Computed values

Calculations on Ce(HCO2)3 (cerous formate) in R3m, No. 160 with r²SCAN+U yield a rms displacement along one axis at 0 K (Ce) of 0.034 Å, a rms displacement along one axis at 0 K (H) of 0.152 Å, a rms displacement along one axis at 0 K (C) of 0.065 Å and a rms displacement along one axis at 0 K (O) of 0.068 Å.

Calculations on wolframite nickel(II) tungstate (-1.5% equibiaxial strain in (100)) with DFT-r2SCAN (remark: not the ground state; without LO-TO splitting) yield a highest zone-center phonon of 881 cm-1. In the lab, unstrained NiWO4 (monoclinic wolframite, P2/c) shows a highest zone-centre phonon of 892 cm⁻¹ (single crystal, 300 K, polarized Raman scattering).

With r²SCAN+rVV10, we obtain for Tl2CuSnBr5 in Cmc21 a nearest neighbours (Cu–Br) of 2.44 Å, a nearest neighbours (Sn–Br) of 2.75 Å and a nearest neighbours (Tl–Br) of 3.18 Å.

With r²SCAN+rVV10 with HSE06 band edges, we obtain for Fd-3m Si(111) on R-3 BiI3(0001) a valence offset (film less substrate) of 0.699 eV and a conduction offset (film less substrate) of -0.187 eV.

Calculations on IrTe5 in C2/m, No. 12 with r²SCAN+rVV10 yield an interband ε2 (0.5 eV) of 81, an interband ε2 (0.75 eV) of 44, an interband ε2 (1 eV) of 45, an interband ε2 (1.25 eV) of 35, an interband ε2 (1.5 eV) of 27 and an interband ε2 (2 eV) of 19.

Calculations on Li6Hg3In in P21/m, No. 11 with DFT-r2SCAN yield a root-mean-square Fermi velocity of 7.55 10⁵ m/s, a plasma frequency along a of 4.61 eV, a plasma frequency along b of 5.38 eV and a plasma frequency along c of 4.25 eV.

With DFT-r2SCAN, we obtain for BaO in P63mc a magnetic moment of 0.00 μB/atom.

With DFT-r2SCAN, we obtain for Ta3W in P2/m, No. 10 a reflectance (450 nm) of 48 %, a reflectance (550 nm) of 48 %, a reflectance (633 nm) of 48 % and a reflectance (650 nm) of 48 %.

With PET-OMat-S (machine-learned potential), we obtain for Sc3CrN in Pm-3m, No. 221 (remark: not the ground state) a shear modulus (Hill average) of 57.19 GPa, a Young's modulus (Hill average) of 149.1 GPa, an elastic constant C11 of 188.5 GPa, an elastic constant C12 of 95.85 GPa, an elastic constant C44 of 65.86 GPa and a Poisson's ratio (Hill average) of 0.304.

With r²SCAN+U, we obtain for LaYCo2O6 in Pmc21, No. 26 a formation energy of -2.54 eV/atom.

Calculations on BaSrTi2O6 in I4mm with DFT-r2SCAN yield a density of 5.55 g/cm³.

With DFT-HSE06, we obtain for Bi2CuMnS5 in Cmc21, No. 36 a calculated least direct gap of 0.19 eV.

With r²SCAN with HSE06's shift, we obtain for amorphous Sn41Zn39Ga20 oxide (remark: a learned potential made the glass) a refractive index at 633 nm of 2.032.

With r²SCAN+rVV10, we obtain for CuGaSe2 (101) (I-42d) with a MgBr2 (0001) (P-3m1) overlayer a work of separation of 0.162 J/m², a shortest distance across of 3.51 Å and an interface dipole of -0.0702 eV.

Calculations on holes in CuZnGaSe3 in Cm with r²SCAN + spin-orbit coupling (remark: The undoped crystal's own electrons and holes change the coefficient by 10 μV/K or more up to 10¹⁸ per cm³ at 600 K and up to 10¹⁹ at 900 K, and the second set's often at heavier doping and lower temperature too. Those values, of which some even have their sign reversed, hang on the gap, and on giving electrons and holes the same relaxation time. r2SCAN usually makes a gap too narrow. HSE06 gives these bands a gap of 1.17 eV) yield a highest power factor over relaxation time (300 K) of 12 ×10¹⁰ W/(m K² s), a highest power factor over relaxation time (600 K) of 22 ×10¹⁰ W/(m K² s) and a highest power factor over relaxation time (900 K) of 31 ×10¹⁰ W/(m K² s).

Calculations on BaSnO3 (100) (Pm-3m) with a GeO2 (100) (P42/mnm) overlayer with r²SCAN+rVV10 yield a work of separation of 1.15 J/m², a shortest distance across of 1.91 Å and an interface dipole of 2.46 eV.

With r²SCAN+rVV10, we obtain for the (100) face of Ba2SrSb2 in P21/c, No. 14 (terminated by Sr over Sb) an outer atoms move out from slab middle (Sr) of 0.12 Å.

With DFT-r2SCAN, we obtain for VMnGa in I4mm, No. 107 (ε_[001] = +0.75%, uniaxial) a density of states within about 0.2 eV of the Fermi level of 0.959 states/eV per atom, a mean Fermi velocity of 2.386 10⁵ m/s, an energy relative to the unstrained cell of 0.403 meV/atom and a uniaxial stress, positive in tension of 1.417 GPa.

With DFT-r2SCAN, we obtain for Ag3AlS3 in P21/c, No. 14 an electron effective mass of 0.25 m_e.

With Stillinger-Weber (force field), we obtain for HgZnSeS in Cc, No. 9 (ε_[010] = -2.4%, uniaxial) a lowest optical phonon at the zone centre (negative if imaginary) of 77.48 cm⁻¹.

Calculations on Sn-119 Moessbauer spectrometry of Ca3Au4Sn in R-3m, No. 166 with DFT-r2SCAN yield an isomer shift against CaSnO3 or SnO2 (Sn) of 2.27 mm/s, a quadrupole splitting (Sn) of -0.25 mm/s, a field gradient Vzz (Sn) of 3.07 ×10²¹ V/m² and a field gradient's asymmetry (Sn) of 0.00.

Calculations on Rb3Au7 in Cmmm with HSE06 + spin-orbit coupling yield a undoped conductivity over relaxation time (300 K) of 200 ×10¹⁸ per Ω m s, a undoped conductivity over relaxation time (600 K) of 200 ×10¹⁸ per Ω m s and a undoped conductivity over relaxation time (900 K) of 200 ×10¹⁸ per Ω m s.

With DFT-r2SCAN, we obtain for ZnSbF5 in Cc an energy above hull of 74 meV/atom, a cohesive energy of 3.66 eV/atom, a density of 4.50 g/cm³ and a formation energy with spin-orbit coupling of -2.447 eV/atom.

With r²SCAN+rVV10, we obtain for C10H14FN5O5 in P21, No. 4 a mean Bader basin volume (C) of 6.7 Å³, a mean Bader basin volume (H) of 4.6 Å³, a mean Bader basin volume (O) of 16.8 Å³, a mean Bader basin volume (N) of 13.7 Å³ and a mean Bader basin volume (F) of 15.7 Å³.

Calculations on ordered Mg1.5Zn4.5Al in Immm, No. 71 with DFT-r2SCAN yield a states at the Fermi level of 0.28 per eV per atom.

Calculations on Li4RhAgSn2 in P-4m2 with DFT-r2SCAN yield a volume of 16.4 Å³/atom.

Calculations on Cu2Ga2SeS3 in C2, No. 5 (temperature: 300, mass of: Ga, mass: 27.0) with Boltzmann equation in r²SCAN, with Ga's mass set to 27 yield a share of the lattice thermal conductivity that is tunnelling between modes at 300 K by the Boltzmann equation in r2SCAN, with one element's mass changed of 1.79 %, a share of the heat-carrying phonons' scattering that is by four-phonon collisions at 300 K by the Boltzmann equation in r2SCAN, with one element's mass changed of 10.9 %, a free path beyond which half of the heat is carried at 300 K by the Boltzmann equation in r2SCAN, with one element's mass changed of 214.7 nm, a lattice thermal conductivity along a at 300 K by the Boltzmann equation in r2SCAN, with one element's mass changed of 7.31 W/(m K), a lattice thermal conductivity along b at 300 K by the Boltzmann equation in r2SCAN, with one element's mass changed of 6.05 W/(m K) and a lattice thermal conductivity along c at 300 K by the Boltzmann equation in r2SCAN, with one element's mass changed of 7.60 W/(m K).

With DFT-r2SCAN, we obtain for Zr3Ir2PtZn3 in P-62m, No. 189 a field gradient Vzz (Zr) of 4.45 ×10²¹ V/m², a field gradient's asymmetry (Zr) of 0.45, a quadrupole coupling size (Zr) of 18.9 MHz, a highest NQR line (Zr) of 5.47 MHz, a field gradient Vzz (Zn) of 1.67 ×10²¹ V/m² and a field gradient's asymmetry (Zn) of 0.16.

Calculations on LiScGe2O6 in P21/c, No. 14 with DFT-r2SCAN yield an energy above hull of 1 meV/atom, a cohesive energy of 5.48 eV/atom and a density of 4.14 g/cm³.

Calculations on Zr3N2O3 in Cmcm with DFT-HSE06 (remark: doubtful: it includes the strain energy of another functional's geometry) yield a formation energy of -2.79 eV/atom.

With DFT-r2SCAN, we obtain for RuAl6Ge2 in P-62m, No. 189 a calculated band gap of 0.00 eV.

Calculations on the (11-20) face of RbNiInCl6 in P312, No. 149 (6.3-Å-thick slab) with DFT-r2SCAN yield a largest spin moment on one atom of 1.614 μB.